Simulation summary

- BaSrGa2Al2 (P4mm): r²SCAN incompressibility 34 GPa
- AlC3Cr2Ti2 MAX phase: r²SCAN incompressibility 183 GPa
- delta-CsI3Pb: r2SCAN+rVV10 incompressibility 16 GPa [expt.: bulk modulus = 14 GPa (powder, synchrotron XRD in a diamond anvil cell)]
- Br2ClCsPb (Cmc21, no. 36): PET-OMat-S (machine-learned potential) incompressibility 15 GPa